Calculated properties

We ran r2SCAN on Ti3Co4GeSi2 (P3m1) and found that its formation energy is -0.64 eV/atom.
We ran r2SCAN on orthorhombic Cs2Mn2Sb2O7 (Imm2) and found that its maximum atom-resolved spin moment is 3.730 Bohr magnetons.
We ran r2SCAN on tetragonal ScIrAl5 intermetallic (P4/mmm) and found that its spin polarization of the current (negative for minority spin) is 0.0 %, its smallest unscreened plasma frequency for any polarisation direction is 3.70 eV, its maximum directional plasma frequency ω_p,max is 5.19 eV, its electron mean free path–resistivity product λρ_0 is 16.5 10⁻¹⁶ Ω m², its ρ_0λ along the optimal transport axis is 14.0 10⁻¹⁶ Ω m² and its product of bulk resistivity and mean free path along the least favourable axis is 25.8 10⁻¹⁶ Ω m².
When tetragonal FeNb2O6 (iron(II) niobate) (P42/mnm) is calculated with r²SCAN+U, the volume per atom is 11.6 Å³ per atom. In the lab, FeNb2O6 (Pbcn) shows a volume of 11.47 Å³/atom (diffraction).
We ran r²SCAN+rVV10 on Ti3AlC (Pm-3m) (-2.25% biaxial strain in the (001) plane, other dimensions held) and found that its density of electronic states g(E) within roughly 0.2 eV on either side of the Fermi level is 0.538 states/eV per atom, its E(ε) − E(0) is 20.34 meV/atom and its ⟨σ_∥⟩ (tension positive) is -10.62 GPa.
We ran r2SCAN on FeOsIr (Amm2) and found that its maximum local magnetic moment is 2.88 Bohr magnetons, its μ_0M_s is 0.00 T, its absolute DOS spin polarization at E_F is 0.0 % and its energy gain of the FM state over the most stable alternative spin configuration is -120.4 meV per magnetic atom.
When hexagonal CaCuSi (calcium copper silicide) (P63/mmc) is calculated with r²SCAN+rVV10, the net spin moment is 0.07 μB per atom.
We ran HSE06 on monoclinic MgBe2Al(PO4)3 (C2) and found that its formation energy is -2.65 eV/atom.